Simulation summary

Calculations on CdGd$_4$Rh (space group F$\bar{4}$3m) with r²SCAN yield an energy above hull of 0.0 meV/atom, a cohesive energy of 4.23 eV/atom, a states at Fermi level of 0.55 per eV per atom, an unenhanced Sommerfeld coefficient of 7.74 mJ/(mol K²) and a density of 8.69 g/cm³.

Calculations on CoNiRhTi (space group Pmmm) with r²SCAN yield an energy above hull of 43 meV/atom, a cohesive energy of 5.34 eV/atom, a states at Fermi level of 0.50 per eV per atom, an unenhanced Sommerfeld coefficient of 4.72 mJ/(mol K²) and a density of 8.91 g/cm³.

Calculations on MoP (space group P-6m2) (+0.5% biaxial strain in the (0001) plane) with PBEsol+DMFT yield an electronic heat capacity coefficient γ of 2.076 mJ/(mol K²). As measured, MoP (P-6m2) has a Sommerfeld coefficient of 2.38 mJ/(mol K²) (from the heat capacity, on a single crystal).

Calculations on MgS$_3$Zn$_2$ (space group Imm2) with r²SCAN yield an isochoric heat capacity (50 K) of 31.8 J/(mol K), an isochoric heat capacity (100 K) of 72.6 J/(mol K), an isochoric heat capacity (200 K) of 117.6 J/(mol K), an isochoric heat capacity (298 K) of 133.8 J/(mol K), an isochoric heat capacity (600 K) of 145.2 J/(mol K) and an isochoric heat capacity (1000 K) of 148.2 J/(mol K).

Calculations on Ga$_5$Lu$_3$Ni (space group P$\bar{6}$2m) with r²SCAN yield an energy above hull of 0.0 meV/atom, a cohesive energy of 4.25 eV/atom, a states at Fermi level of 0.23 per eV per atom, an unenhanced Sommerfeld coefficient of 4.95 mJ/(mol K²) and a density of 9.59 g/cm³.

With r²SCAN, we obtain for NiSe$_3$SrY (space group C2/m) an energy above hull of 71 meV/atom, a cohesive energy of 4.74 eV/atom, a states at Fermi level of 0.23 per eV per atom, an unenhanced Sommerfeld coefficient of 3.24 mJ/(mol K²) and a density of 5.38 g/cm³.

With PBEsol+DMFT, we obtain for Rh$_2$S$_6$Sr (space group P$\bar{3}$1m) an electronic heat capacity coefficient γ of 11.025 mJ/(mol K²).

With r²SCAN+U+rVV10, we obtain for alpha-vanadium(IV) oxide sulfate (VO(SO4)) a vibrational entropy (50 K) of 4.9 J/(mol K), a vibrational entropy (100 K) of 23.1 J/(mol K), a vibrational entropy (200 K) of 65.8 J/(mol K), a vibrational entropy (298 K) of 104.3 J/(mol K), a vibrational entropy (600 K) of 195.3 J/(mol K) and a vibrational entropy (1000 K) of 275.8 J/(mol K). In experiments on VO(SO4) (phase not stated), the standard entropy is 108.8 J/(mol K) (298 K).